Computed values

hybrid DFT (HSE06) gives ordered CuIn0.4Ga0.5Al0.1S2 [I-4, no. 82] a calculated E_gap of 1.82 eV.

DFT (r2SCAN) gives Sr2Pd2In [C2/c, no. 15] a Sr 4d partial density of states at the Fermi level per eV per Sr atom of 0.24, a Pd 4d partial density of states at the Fermi level per eV per Pd atom of 0.12, an In 5s partial density of states at the Fermi level per eV per In atom of 0.033 and an In 5p partial density of states at the Fermi level per eV per In atom of 0.50.

DFT (r2SCAN) predicts that ScRu6Ga5 [Cmmm, no. 65] has a C44 of 116 GPa, a C55 of 105 GPa and a C66 of 78.4 GPa.

EAM (force field) predicts that TiNiPd2 [P4/mmm, no. 123] (at 9 GPa) has a volume per atom of 14.0 Å³ per atom.

r²SCAN with HSE06 band edges predicts that the yttrium self-interstitial in yttrium aluminium monoclinic (Y4Al2O9) (in the growth that favours it most) has a formation energy (charge +3, Fermi level at VBM) of -9.73 eV, a formation energy (charge +2, Fermi level at VBM) of -5.00 eV, a formation energy (charge 0, Fermi level at VBM) of 5.18 eV, a formation energy (charge -1, Fermi level at VBM) of 10.60 eV and a formation energy (charge -2, Fermi level at VBM) of 16.30 eV.

DFT (PBEsol) predicts that ScBiTe [P4/nmm, no. 129] has a volume per atom of 26.4 Å³ per atom.

r²SCAN with HSE06 band edges predicts that a substitutional sulfur impurity at the fluorine site in CaMg(AsO4)F [C2/c, no. 15] (remark: further charges may be stable) has a ZPL position for hole capture by a center of charge -1 of 3.59 eV, a relaxation energy for hole capture in charge state -1 of 1.75 eV, an average phonon energy for hole capture in charge state -1 of 42 meV, a classical activation barrier to radiationless hole capture at a centre of charge -1 of 0.48 eV, a free-to-bound emission peak (radiative hole capture, initial q = -1) of 1.84 eV and a PL band width W(300 K) for hole capture by the -1 state of 0.78 eV.

hybrid DFT (HSE06) predicts that KZnP [P63/mmc, no. 194] has an n-type Fermi surface complexity factor Nv*K* from HSE06 of 0.9, an effective mass m* of electrons along the axis of smallest mass from the HSE06 hybrid functional of 0.21 m₀, a HSE06 electron effective mass along the heaviest direction of 0.24 m₀, a HSE06 minimum direct CB1–CB2 splitting near the CBM of 0.84 eV, an assured electron complexity factor (HSE06) of 0.93 and an assured HSE06 electron DOS effective mass of 0.21 m₀.

DFT (PBEsol) gives the (010) surface plane of ordered CdS0.2Te0.8 [Cm, no. 8] (6.8 Å film) an E_surf of 0.30 J/m^2.

DFT (r2SCAN) gives SrScNi10 [Pmmm] a plasma frequency ωp of 3.81 eV, an RMS Fermi velocity of 3.08 ×10⁵ m/s, an electrical resistivity times electron MFP of 12.5 ×10⁻¹⁶ Ω m², a lowest Drude plasma frequency of 3.41 eV, a plasma frequency along the direction where it is highest of 4.26 eV and a ρ0λ along the best axis of 9.73 ×10⁻¹⁶ Ω m².

r²SCAN+rVV10 predicts that CsCuCl3 [P6122] has an energy above the convex hull of 0.0 meV atom⁻¹, an E_coh of 3.25 eV/atom and a density ρ of 3.81 g cm⁻³.

hybrid DFT (HSE06) gives Ag2InSnSe4 [Pmn21, no. 31] a calculated band gap including spin-orbit coupling of 0.00 eV.

hybrid DFT (HSE06) predicts that BaIn2Te2 [R-3m, no. 166] has a calculated smallest direct gap of 1.42 eV and a calculated band gap including spin-orbit coupling of 0.91 eV.

r²SCAN+U gives MgCr2O6 [C2/m] a mean-field ordering temperature of 106 K, a Curie–Weiss temperature of 102 K, a bandwidth of the spin-wave dispersion of 90 meV, a highest magnon speed of 3.7 km/s and a minimum spin-wave velocity of 0.33 km/s.

r²SCAN+rVV10 predicts that Cs6Au3HBr2 [C2/m] has an energy above the convex hull of 82 meV atom⁻¹, an E_coh of 2.60 eV/atom, a density ρ of 4.89 g cm⁻³ and a ΔHf (incl. SOC) of -0.782 eV/atom.

DFT (r2SCAN) predicts that orthorhombic KCdF3 has a maximum phonon frequency of 478 1/cm, a first moment of the normalized phonon density of states of 189 1/cm, a ΘD from the first moment of the phonon DOS of 363 K, a width of the largest phonon bandgap of 27 1/cm, a vibrational energy at 0 K of 35.2 meV atom⁻¹ and a gravimetric heat capacity at constant volume (298 K) of 0.548 J g⁻¹ K⁻¹.

DFT (r2SCAN) gives Ca6ZrO8 [Fm-3m, no. 225] (remark: without LO-TO splitting) a highest phonon wavenumber at q = 0 (without LO–TO splitting) of 607 1/cm.

revPBE+D3 predicts that Mn4Nb2O9 [P-3c1, no. 165] (remark: D3 may have made this false) has a volume per atom of 11.6 Å³ per atom. Measurements on it find a volume of 11.77 Å³/atom (diffraction).

hybrid DFT (HSE06) predicts that Al2Mo2O7 [P-1, no. 2] has a calculated E_gap of 1.25 eV.

DFT (r2SCAN) gives the (001) surface plane of YAlB4 [Pbam, no. 55] an E_vac − EF of 3.26 eV.

hybrid DFT (HSE06) gives Ag2Te4O11 [P-1, no. 2] a calculated E_gap of 2.81 eV.

DFT (LDA) predicts that a neutral vacant ruthenium site in Ru2RhAl3 [P4/mmm, no. 123] (24-atom cell, from the pure elements) (remark: doubtful: it includes the strain energy of another functional's geometry) has a ΔEf of 1.56 eV.

DFT (r2SCAN) predicts that the (11-23) surface plane of CrGe2 [P6222, no. 180] (remark: perhaps lowered by a distortion) has an E_surf of 0.75 J/m^2.

DFT (r2SCAN) predicts that the (10-11) surface of Ca5CuPb3 [P63/mcm] has an E_surf of 0.66 J/m^2.